Compound; Space group; Method; Magnetic moment per atom [Bohr magnetons per atom]; measured
MnPt5As; P4/mmm, tetragonal; DFT (r2SCAN); 0.68; saturation moment per atom 0.5059 μB (tetragonal MgPt5As-type, powder, 1.8 K, field-dependent magnetisation)